Computed values

r²SCAN gives AgPS3 (C2/m, no. 12) an incompressibility of 17 GPa. HSE gives Al3Te3I (Pnma, no. 62) an ε_∞ of 5.96, a refractive index of 2.44, a Δn of 0.246, a below-bandgap Fresnel reflectance of 0.175 and an electronic polarizability α_e of 34.3 Å³ per formula unit. r²SCAN gives Mn3Si (010) (Pmmn, no. 59) (top layer a half-occupied layer of MnSi, then 2 Mn) a μ_loc (topmost Mn atoms) of 3.95 μ_B. r2SCAN+U+rVV10 gives RbAg2MnBr6 (P1, no. 1) an electric field gradient (EFG) V_zz at rubidium nuclei of 1.90 ×10²¹ V/m², an EFG asymmetry (Rb) of 0.82, a magnitude of the Rb quadrupole coupling constant of 6.13 MHz, a highest nuclear quadrupole resonance frequency of rubidium of 3.40 MHz, an electric field gradient (EFG) V_zz at manganese nuclei of 3.26 ×10²¹ V/m² and an EFG asymmetry (Mn) of 0.24. r2SCAN+rVV10 gives Zr5Te8 (0001) (R-3m, no. 166) an E_vac − E_F of 3.9 eV. r²SCAN gives the (311) surface of In3O4 (Fd-3m) a surface energy per unit area of 0.6 J/m^2. r2SCAN+U gives Sr3Ca5Mn3Fe5O24 (P1, no. 1) an atomic volume of 11 Å^3/atom. r²SCAN gives Na4Sc3AsS8 (R-3m, no. 166) an energy above hull (E_hull) of 29 meV/atom, a cohesive energy (E_coh) of 4.34 eV atom⁻¹ and a theoretical density of 2.88 g/cm3. r2SCAN shifted to the HSE06 gap gives K3Tl2InO6 (C2/m, no. 12) a long-wavelength refractive index of 2.03, an ε_∞ of 4.12, a 589 nm refractive index of 2.12, a double refraction at long wavelengths of 0.125, a birefringence value (Δn) at λ = 589 nm of 0.145 and a threshold energy for direct absorption of 1 per micrometer of 3.02 eV. r2SCAN with HSE06 band edges gives Co substituting for Ta in M-type TbTaO4 (remark: 4f levels left out) an acceptor level (0/1-) above E_v of 1.34 eV and an acceptor level (0/1-) below E_c of 4.37 eV. Boltzmann equation in PET-MAD, on a structure that the potential relaxed and DFT didn't gives delafossite CuAlO2 (R-3m) (temperature: 300) an orientationally averaged κ_ph at T = 300 K from the BTE with MLIP force constants of 60.87 W/(m K), a lattice contribution to the thermal conductivity at 300 K, maximum over all directions (Boltzmann transport, machine-learnt potential) of 78.30 W/(m K), a min. principal κ_L (300 K, BTE, MLIP) of 52.15 W/(m K), an anisotropy factor κ_lat(max)/κ_lat(min) at T = 300 K from the BTE with MLIP force constants of 1.50, an orientation-averaged phonon thermal conductivity at 300 K excluding phonon-isotope scattering (BTE with MLIP force constants) of 62.09 W/(m K) and a mean ratio of phonon linewidth to phonon frequency at 300 K from the Boltzmann equation with MLIP force constants of 1.12 %. Measurements on it find a thermal conductivity of 3.5 W/(m K) (delafossite, 298 K). r²SCAN predicts that Pd4Pt3Cu2 (C2/m, no. 12) has a CIELAB lightness L* of 88, a CIELAB a* of 0.00, a CIE b* of 4 and a colour coordinate C* (CIELAB) of 4. LDA gives AlN (P4_2/mnm, no. 136) (+2% biaxial strain in (110), no Poisson relaxation) a calculated smallest valence-to-conduction band gap at the same k-point of 3.859 eV. In the lab, AlN (F-43m) shows a smallest direct gap of 5.93 eV (film, spectroscopic ellipsometry). r2SCAN with HSE06 band edges gives Se vacancy in Cu2ZnSiSe2S2 (C2) a N_unpaired (q = +2) of 0.00, a N_unpaired (q = 0) of 0.00, a N_unpaired (q = -1) of 1 and a N_unpaired (q = -2) of 0.00. r²SCAN gives CeTaO4 (P2_1/c, no. 14) (remark: the magnetic order is undecided) a total magnetic moment per atom of 0.2 μ_B/atom. r²SCAN predicts that Mg2MnAl3 (R-3m, no. 166) has an incompressibility of 71 GPa. r²SCAN gives MnRhGe (P6_3/mmc, no. 194) a formation energy from the elements of -0.5 eV atom⁻¹. HSE predicts that a pair made of Ti substituting for Hf and Y substituting for Hf in HfZrO4 (Pc, no. 7) (ordered alloy) has an E_b for Ti_Hf^{0} + Y_Hf^{0} ⇌ (Ti_Hf-Y_Hf)^{0} (isolated defects minus complex) of 0.27 eV, an E_b for Ti_Hf^{0} + Y_Hf^{1-} ⇌ (Ti_Hf-Y_Hf)^{1-} (isolated defects minus complex) of 0.14 eV, an E_b for Ti_Hf^{1-} + Y_Hf^{1-} ⇌ (Ti_Hf-Y_Hf)^{2-} (isolated defects minus complex) of -0.11 eV and an E_b for Ti_Hf^{2-} + Y_Hf^{1-} ⇌ (Ti_Hf-Y_Hf)^{3-} (isolated defects minus complex) of -0.29 eV. r²SCAN gives La2Ni3PtAs4 (P-4m2, no. 115) an avg. Im ε_inter for λ from 800 to 2500 nm of 32. r²SCAN predicts that Sr2Fe3O3Se2 (Pbam, no. 55) (calculated at 300 K) has a lattice thermal conductivity of 2.3 W/(m K), a k_L (no isotope scattering) of 2.4 W/(m K), a κ_lat (grain size 100 nm) of 2.0 W/(m K), a thermal diffusivity due to phonons of 0.99 mm²/s, an isochoric heat capacity Cv of 2.36 MJ/(m³ K) and an anharmonic linewidth/frequency (heat-capacity-weighted, %) of 3.0. r²SCAN gives LaCu10In (Pmmm) an unscreened Drude plasma frequency ħω_p of 4.74 eV, a lowest bare plasma energy over all polarisations of 4.33 eV, an energy of the lowest-lying plasmon of 10.77 eV, a −ε′/ε″ (633 nm) of 0.81, a percentage of solar radiation absorbed by an opaque slab of 30 % and a visible transmittance T_vis at a film thickness of 10 nm of 30 %. HSE predicts that SnF4 (I4/mmm, no. 139) has a calculated minimum direct energy gap of 6.01 eV. r²SCAN predicts that the (010) surface of IrPtGe2 (P21/m) (5.5 Å film) has a surface energy per unit area of 1.6 J/m^2. r²SCAN predicts that InGaAlAs3 (Cc, no. 9) (same cell size and shape as InGaAlP3) has a total (electronic + ionic) dielectric constant of 11.